First-principles data

compound	space group	case	functional	remark	volume [Å^3/atom]	experiment
monoclinic C₂H₄F₂O₆Pb₂S₂	C2/c, #15	-	r2SCAN+rVV10	-	11.9	volume 11.99 Å³/atom (100 K, diffraction)
orthorhombic CCl₂F₃I	Cmce, #64	-1.2% uniaxial strain along [001]	r2SCAN+D3(BJ)-ATM	-	21.1	-
orthorhombic VMoSiGe	Pmm2, #25	-	HSE	doubtful: it relaxed to a cell whose proportions differ from the given one's by over 8%	14.4	-
Sr4SnTe5	R-3m	-	r²SCAN	-	36.8	-